Li9Ga3P8O29 (P-3c1, 98 atoms per cell, 295 K, diffraction) by measurement -> volume of the unit cell 1113 Å³
Co3V2O8 (orthorhombic Kagome-staircase, Cmce, 52 atoms per cell, 300 K, Cmca setting, powder XRD) by measurement -> volume of the unit cell 575.5 Å³
TaB2 (C32, P6/mmm, 3 atoms per cell, 66.3 at% B) by measurement -> volume of the unit cell 26.79 Å³
Hf2Ga (Al2Cu type, I4/mcm, Z = 4) by measurement -> volume of the unit cell 236.7 Å³
Ba2Ge (Pnma, Z = 4, diffraction) by measurement -> volume of the unit cell 461.1 Å³
KScAs2H2O8 (C2/c, 56 atoms per cell, 293 K, diffraction) by measurement -> volume of the unit cell 766.5 Å³
MgAgAs (MgAgAs type (half-Heusler), F-43m, 12 atoms per cell) by measurement -> volume of the unit cell 238.3 Å³
AlH3 (Fd-3m, Z = 16, powder neutron and synchrotron X-ray diffraction) by measurement -> volume of the unit cell 729.9 Å³